Calculated properties

formula & symmetry & system & functional & remark & result & measured \\
\hline
orthorhombic InGaAlSb$_{3}$ (indium gallium aluminum antimonide) & Imm2, no. 44 & - & r²SCAN+rVV10 & - & average volume per atom 30.7 Å³/atom & - \\
stannite Cu2MnSnS4 & I-42m & - & r²SCAN & - & mean onsite force constant of the copper atoms 58 N/m; mean onsite force constant of the manganese atoms 105 N/m; mean onsite force constant of the tin atoms 204 N/m; mean onsite force constant of the sulfur atoms 139 N/m & - \\
rock-salt InN & Fm$\bar{3}$m, no. 225 & uniaxially strained by +3% along [110] & r²SCAN+SOC & - & calculated lowest direct band-gap energy E$_{dir}$ 0.913 eV & unstrained InN (P63mc): band gap = 0.7 eV (photoluminescence) \\
rhombohedral Sr$_{7}$Hf(BO$_{3}$)$_{6}$ & R$\bar{3}$, no. 148 & Be$_{\mathrm{B}}$ defect & HSE06 & - & (+/0) donor level above the valence band 0.92 eV; (+/0) donor level below the conduction band 5.21 eV; (0/-) acceptor level above the valence band 1.38 eV; (0/-) acceptor level below the conduction band 4.74 eV & - \\
tetragonal Th$_{2}$N$_{2}$BrCl & P4mm, no. 99 & - & PET-MAD-S 1.6 (machine-learned potential) & - & energy of mixing ΔE$_{mix}$ (reference states: ThNCl and ThNBr, both in space group P4/nmm) 5.872 meV per atom & - \\
LiFeHP2O7 & P-1 & - & HSE06 & - & calculated energy band gap 4.31 eV & - \\
triclinic PtSBr$_{2}$ & P$\bar{1}$, no. 2 & - & r²SCAN+rVV10 & - & electron density-of-states effective mass 1.8 m_e; effective density of states in the conduction band at 300 K 6e+19 cm^-3; splitting between the lowest and second-lowest conduction bands 0.16 eV; hole effective mass 1.5 m_e; density of states effective mass of holes 2.8 m_e; VB effective density of states at 300 K 1.2e+20 cm^-3 & - \\
CuPtSbO₆ & #15 & - & r²SCAN+U & - & maximum spin moment within an atomic sphere 0.73 μB; energy of the lowest competing magnetic order relative to the lowest altermagnetic order -28 meV per magnetic atom & - \\
hexagonal Ge$_{4}$TeSe$_{3}$ & P6$_{3}$mc, no. 186 & - & r²SCAN+rVV10 & - & bulk modulus B$_{0}$ 31 GPa & Ge4TeSe3 (alloy, P63mc): bulk modulus = 20 GPa (synchrotron powder XRD in a diamond anvil cell) \\
trigonal BaMg$_{2}$FeH$_{8}$ (barium magnesium iron hydride) & P$\bar{3}$m1, no. 164 & positive charge carriers (holes) & r²SCAN + spin-orbit coupling & The holes are so heavy that they may hop rather than move in bands, which the calculation assumes & Seebeck coefficient α for a doping density of 1e+18/cm³ at 600 K 835 μV/K; Seebeck coefficient α for a doping density of 1e+19/cm³ at 600 K 637 μV/K; Seebeck coefficient α for a doping density of 1e+20/cm³ at 600 K 438 μV/K; Seebeck coefficient α for a doping density of 1e+21/cm³ at 600 K 238 μV/K & - \\
tetragonal Zr$_{4}$PdAu intermetallic & P4/mmm, no. 123 & - & PET-OMat-S (machine-learned potential) & - & minimum optical phonon frequency ω$_{min}$ at the Γ point (imaginary modes negative) 62.32 cm-1 & - \\
orthorhombic Sc$_{2}$NiGa$_{2}$ intermetallic & Amm2, no. 38 & - & r²SCAN & - & shear modulus G 49.4 GPa; Young's modulus E 126 GPa; Poisson's coefficient ν 0.28; ρ 5.61 g/cc; bulk modulus 90.0 GPa; A^U 0.60 & - \\
WPt2Cu & P4/mmm & - & r²SCAN & - & ⟨V$_{Bader}$⟩(W) 12.9 Å³; ⟨V$_{Bader}$⟩(Pt) 17.0 Å³; ⟨V$_{Bader}$⟩(Cu) 10.7 Å³ & - \\
amorphous Ti63Hf37 oxide & - & - & r²SCAN+rVV10 & a learned potential made the glass & mass density 6.106 g/cc; elastic modulus 126.106 GPa; mean coordination of the cations 5.910; mean bond distance 2.004 angstrom; E$_{form}$ -3.448 eV/atom & - \\
chalcopyrite CuAlTe$_{2}$ & - & Eu$_{\mathrm{Cu}}$ defect, growth conditions giving the lowest defect formation energy & r²SCAN+rVV10 with HSE06 band edges & further charges may be stable & formation energy (charge +2, Fermi level at VBM) 1.93 eV; formation energy (charge +1, Fermi level at VBM) 1.53 eV; formation energy (charge 0, Fermi level at VBM) 3.33 eV & - \\
cubic CuInBi intermetallic & F$\bar{4}$3m, no. 216 & - & r²SCAN & - & calculated band gap with SOC 0.00 eV & - \\
trigonal CV$_{2}$ & P$\bar{3}$m1, no. 164 & shear strain of +5.4% between the [0001] and [1$\bar{1}$00] directions & HSE06 & - & minimum optical phonon frequency ω$_{min}$ at the Γ point (imaginary modes negative) 179.1 cm-1 & - \\
monoclinic Pt(NO$_{3}$)$_{2}$ & P2$_{1}$/c, no. 14 & at a temperature of 300 K & r²SCAN+rVV10 & - & frequency below which phonons contribute 50% of κ$_{L}$ in 100 nm grains 48 cm-1 & - \\
tetragonal Ba$_{3}$Sc$_{2}$S$_{6}$ (barium scandium sulfide) & I4/mmm, no. 139 & at a temperature of 300 K & r²SCAN+rVV10 & - & frequency ω at which the normalized cumulative κ$_{L}$ reaches 50% 81 cm-1; frequency ω at which the normalized cumulative κ$_{L}$ reaches 90% 281 cm-1 & - \\
Sr2Bi2Se5 & P-3m1 & - & r²SCAN+rVV10 shifted to the HSE06 gap & - & calculated absorption threshold measured from the band-gap energy 0.61 eV; direct-transition absorption onset at α = 10 × 10⁴ cm⁻¹ 2.37 eV; direct contribution to the absorption coefficient at 589 nm 2.6 per μm; η$_{max}$ of an ideal 0.5 μm thick solar cell (direct transitions only) 20.1 % & - \\
tetragonal MgIrAl$_{2}$ intermetallic & P4$_{2}$/mnm, no. 136 & - & HSE06 & - & formation energy from the elements -0.72 eV/atom & - \\
monoclinic RbEu(SO$_{4}$)$_{2}$ & C2/c, no. 15 & at a temperature of 300 K & r²SCAN & - & lattice thermal conductivity (κ$_{l}$) along [100] 0.62 W m-1 K-1; lattice thermal conductivity κ$_{l}$ in the b direction 1.5 W m-1 K-1; lattice thermal conductivity along the c axis 1.4 W m-1 K-1 & - \\
In3AlN3As & Cm & - & PBEsol & - & formation energy from the elements -0.18 eV/atom & - \\
rhombohedral NiSnF$_{6}$ (nickel tin fluoride) & R$\bar{3}$, no. 148 & uniaxially strained by -1% along [0001] & r²SCAN & - & net magnetization 0.25 μ_B/atom & - \\
monoclinic Rb$_{8}$ZrMo$_{6}$O$_{24}$ (rubidium zirconium molybdenum oxide) & C2/m, no. 12 & (010)-oriented surface, terminated by 2 O over Rb$_{2}$O$_{2}$ & r²SCAN & - & energy of occupied surface states above the valence band maximum 0.30 eV; isotropic surface stress f (tensile positive) -0.2 N/m & - \\
hexagonal Ca$_{3}$CoN$_{3}$ (calcium cobalt nitride) & P6$_{3}$/m, no. 176 & - & r²SCAN shifted to the HSE06 gap & - & long-wavelength index of refraction 2.52; high-frequency dielectric constant 6.34; refractive index n (λ = 589 nm) 3.22; long-wavelength Δn 0.420; optical birefringence at 589 nm 1.125; direct-transition absorption onset at α = 1 × 10⁴ cm⁻¹ 2.12 eV & - \\
orthorhombic Ta$_{6}$W$_{5}$Fe intermetallic & Immm, no. 71 & - & r²SCAN & - & ⟨V$_{Bader}$⟩(Ta) 14.7 Å³; ⟨V$_{Bader}$⟩(W) 18.9 Å³; ⟨V$_{Bader}$⟩(Fe) 14.5 Å³ & - \\
cubic Ca$_{6}$SnS$_{8}$ (calcium tin sulfide) & Fm$\bar{3}$m, no. 225 & - & r²SCAN & - & minimum optical phonon frequency ω$_{min}$ at the Γ point (imaginary modes negative) 100.8 cm-1; mean high-frequency relative permittivity 4.675; long-wavelength index of refraction (isotropic average) 2.162; birefringence n$_{∥}$ − n$_{⊥}$ relative to the optic axis 0.000 & - \\
monoclinic Ba$_{5}$Pd$_{2}$Zn$_{5}$ intermetallic & C2/m, no. 12 & - & r²SCAN & - & calculated energy band gap 0.00 eV & - \\
KMnSnCl5 & C2/c & - & r²SCAN+U+rVV10 & - & net magnetization 0.00 μ_B/atom & - \\
monoclinic YCoAl$_{11}$ intermetallic & C2/m, no. 12 & - & r²SCAN & - & average volume per atom 16.3 Å³/atom & - \\
monoclinic Cs$_{4}$FeO$_{4}$ (cesium iron oxide) & P2$_{1}$/c, no. 14 & - & r²SCAN+U & - & B/G 2.38; longitudinal sound velocity 2.72 km s⁻¹; transverse wave speed c$_{T}$ 1.41 km s⁻¹; average sound velocity 1.58 km s⁻¹; θ$_{Debye}$ 163 K; amorphous limit of the lattice thermal conductivity 0.37 W m-1 K-1 & - \\